{"formula": "Ru2Si deposited on Si(001), with Ba segregation", "xc": "r2SCAN with HSE06 band edges", "remark": "this method failed its lab check", "electron Schottky barrier [eV]": 0.18, "hole Schottky barrier [eV]": 0.94}
{"formula": "Mo3IrZn", "sg": "Cmmm", "case": "(100) slab", "xc": "RPBE", "E_ad of C using RPBE [eV]": 2.11}
{"formula": "NbSnS4", "sg": "P2/m", "case": "fixed NbPtS4 cell", "xc": "optB88-vdW", "average DOS within approximately ±0.2 eV of the Fermi level [states/eV per atom]": 0.473}
{"formula": "TiNbN2", "sg": "P4/mmm", "case": "-1.6% (001) biaxial strain", "xc": "mBEEF", "average volume per atom [Å3/atom]": 10}
{"formula": "C5H6OS2", "sg": "P21/c", "xc": "r2SCAN+rVV10", "m_e* (DOS) [m0]": 4.8, "CB effective density of states at 300 K [per cm³]": 2.6e+20, "ΔE to next CB [eV]": 0.00, "m_h [m0]": 12, "hole DOS mass m_dh [m0]": 11, "valence-band effective DOS at 300 K [per cm³]": 9.4e+20}
{"formula": "Pd5In3", "sg": "Pbam", "xc": "r²SCAN", "elastic tensor component C44 [GPa]": 36.9, "elastic tensor component C55 [GPa]": 38.9, "elastic tensor component C66 [GPa]": 20.1}
{"formula": "amorphous Ti91Si9 oxide", "xc": "r2SCAN+rVV10", "remark": "a learned potential made the glass; this method failed its lab check; its conductivities tend to be low", "Allen-Feldman thermal conductivity at 600 K [W/m-K]": 1.37}
{"formula": "AgInP2Se6", "sg": "P-31c", "xc": "HSE06+D3", "calculated smallest valence-to-conduction band gap at the same k-point [eV]": 1.721}
{"formula": "Y5GaTe4", "sg": "P-1", "xc": "r2SCAN+rVV10", "average volume per atom [Å3/atom]": 29}
{"formula": "SrSb2", "sg": "P21/m", "xc": "r2SCAN+rVV10", "density of states at the Fermi energy including spin-orbit interaction [per eV per atom]": 0.03}
{"formula": "YAu2ZnGa", "sg": "I-4m2", "xc": "r²SCAN", "number of 4s electrons per gallium atom in filled states": 1.5, "occupied Ga 4s band center relative to the Fermi level [eV]": -6.55, "number of 4p electrons per gallium atom in filled states": 2.7, "occupied Ga 4p band center relative to the Fermi level [eV]": -3.55}
{"formula": "Cd6S2Te3Se", "sg": "P1", "xc": "PBEsol", "min. optical phonon freq. at Γ (imag. as negative) [cm^-1]": 32.18}
{"formula": "spinel Sn3N4", "sg": "Fd-3m", "xc": "HSEsol", "elastic tensor component C33 [GPa]": 311, "elastic tensor component C44 [GPa]": 150, "elastic tensor component C66 [GPa]": 150}
{"formula": "MgCu4P2", "sg": "P42/mnm", "case": "-0.8% (001) biaxial strain", "xc": "SevenNet-0 (machine-learned potential)", "remark": "without LO-TO splitting", "maximum zone-center phonon frequency (no LO-TO splitting) [cm^-1]": 351}
{"formula": "YScO3", "sg": "P63cm", "case": "interstitial Y", "xc": "HSE06", "remark": "further charges may be stable", "(3+/2+) triple donor level above the valence band [eV]": 3.66, "(3+/2+) triple donor level below the conduction band [eV]": 1.22, "(2+/+) double donor level above the valence band [eV]": 4.41, "(2+/+) double donor level below the conduction band [eV]": 0.47}
{"formula": "Pd14PtBi", "sg": "Amm2", "xc": "r²SCAN", "mean atoms-in-molecules (AIM) basin volume for Pd [Å3]": 15.3, "mean atoms-in-molecules (AIM) basin volume for Pt [Å3]": 17.5, "mean atoms-in-molecules (AIM) basin volume for Bi [Å3]": 16.8}
{"formula": "velikite (Cu2HgSnS4)", "case": "Ag at the Hg position (Ag_Hg), substituted fraction x = 1/4", "xc": "PET-OMAD-S (machine-learned potential)", "substitutional energy [eV]": 0.1}
{"formula": "BaSi2B2O8", "sg": "Pnma", "case": "at T = 600 K", "xc": "r²SCAN", "third- to second-order force ratio F_3/F_2 in percent at classical thermal displacements": 17, "100 × τ_4ph⁻¹/τ_total⁻¹ for heat-carrying modes": 11, "percentage of κ_lat carried by phonon coherences": 30}
{"formula": "NaAuC2", "sg": "P4/mmm", "xc": "r²SCAN", "bulk-to-shear modulus ratio": 2.06, "longitudinal sound velocity v_L [km/s]": 3.92, "shear-wave speed c_s [km/s]": 2.12, "mean sound speed [km/s]": 2.37, "θ_D [K]": 269, "theoretical minimum κ_L [W/m-K]": 0.66}
{"formula": "Be3Mn4Si3O12S", "sg": "P-43n", "xc": "revPBE+D3", "remark": "D3 may have made this false", "G_iso [GPa]": 40.1, "tensile modulus (isotropic) [GPa]": 108, "polycrystalline Poisson's ratio ν": 0.344, "elastic tensor component C11 [GPa]": 155, "elastic tensor component C12 [GPa]": 95.3, "elastic tensor component C13 [GPa]": 95.3}
{"formula": "ScAg3As2O8", "sg": "C2/m", "case": "under an applied pressure of 6 GPa", "xc": "HSE06", "remark": "without LO-TO splitting", "maximum zone-center phonon frequency (no LO-TO splitting) [cm^-1]": 901}
{"formula": "film of tetragonal YSi2(001) on ilmenite-type CaSnO3(0001)", "xc": "r2SCAN+rVV10 with HSE06 band edges", "remark": "this method failed a lab check: a barrier's change between two metals on one substrate", "electron Schottky barrier [eV]": 1.83, "hole Schottky barrier [eV]": 2.97}
{"formula": "Co3Pt", "sg": "P-6m2", "xc": "WC", "calculated band-gap energy [eV]": 0.0}
{"formula": "Mg3FeAl12Si4O24(BO3)4", "sg": "Pm", "xc": "r2SCAN+U", "mean atoms-in-molecules (AIM) basin volume for Mg [Å3]": 5.0, "mean atoms-in-molecules (AIM) basin volume for Fe [Å3]": 11.5, "mean atoms-in-molecules (AIM) basin volume for Al [Å3]": 3.3, "mean atoms-in-molecules (AIM) basin volume for Si [Å3]": 2.8, "mean atoms-in-molecules (AIM) basin volume for B [Å3]": 1.6, "mean atoms-in-molecules (AIM) basin volume for O [Å3]": 15.2}
{"formula": "Ta3NbFe8", "sg": "R3m", "xc": "r²SCAN", "bulk modulus [GPa]": 194}
{"formula": "C10H9BrCuNS", "sg": "P-1", "measured": "volume 11.97 Å³/atom (293 K, diffraction)", "xc": "r2SCAN+rVV10", "average volume per atom [Å3/atom]": 11}
{"formula": "Fe2B3", "sg": "P63/mmc", "case": "Ni substituting for Fe, 25% Ni", "xc": "HISS", "average DOS within approximately ±0.4 eV of the Fermi level [states/eV per atom]": 0.187}
{"formula": "AgHg2BS4", "sg": "Pmn21", "case": "S vacancy defect (Vac_S), Wyckoff site 4b, x = 0.21, y = 0.68, z = 0.58, growth conditions minimizing the defect formation energy", "xc": "r2SCAN with HSE06 band edges", "remark": "further charges may be stable", "defect formation energy at the valence band maximum (q = +2) [eV]": -1.08, "defect formation energy at the valence band maximum (q = 0) [eV]": 0.34, "defect formation energy at the valence band maximum (q = -1) [eV]": 2.38, "defect formation energy at the valence band maximum (q = -2) [eV]": 3.95}
{"formula": "KLuP2O7", "sg": "P21/c", "xc": "r²SCAN", "elastic tensor component C44 [GPa]": 16.0, "elastic tensor component C55 [GPa]": 17.3, "elastic tensor component C66 [GPa]": 56.5, "elastic tensor component C15 [GPa]": 7.7, "elastic tensor component C25 [GPa]": 6.1, "elastic tensor component C35 [GPa]": -10.9}
{"formula": "C6H4Cl3CsN2O3", "sg": "P21/m", "xc": "r2SCAN+rVV10", "number of 5p electrons per cesium atom in filled states": 6.0, "occupied Cs 5p band center relative to the valence band maximum [eV]": -6.95, "number of 2p electrons per carbon atom in filled states": 2.3, "occupied C 2p band center relative to the valence band maximum [eV]": -6.00, "number of 2p electrons per oxygen atom in filled states": 4.8, "occupied O 2p band center relative to the valence band maximum [eV]": -3.53}
{"formula": "CaF2(110) covered by LaOS(201)", "xc": "r2SCAN+rVV10", "work per unit area to separate the interface into two free surfaces [J m-2]": 0.79, "shortest interfacial contact distance [Å]": 2.19, "interface dipole [eV]": 0.88}
{"formula": "SrCaI4", "sg": "Cmmm", "xc": "r²SCAN", "lattice constant a [Å]": 10.72, "unit-cell edge length b [Å]": 10.73, "c-axis length [Å]": 4.791, "crystallographic density D_x [g cm⁻³]": 3.828, "average nearest-neighbor distance ⟨d_NN⟩ [Å]": 3.171, "average distance between Sr and its 6 nearest neighbours [Å]": 3.277}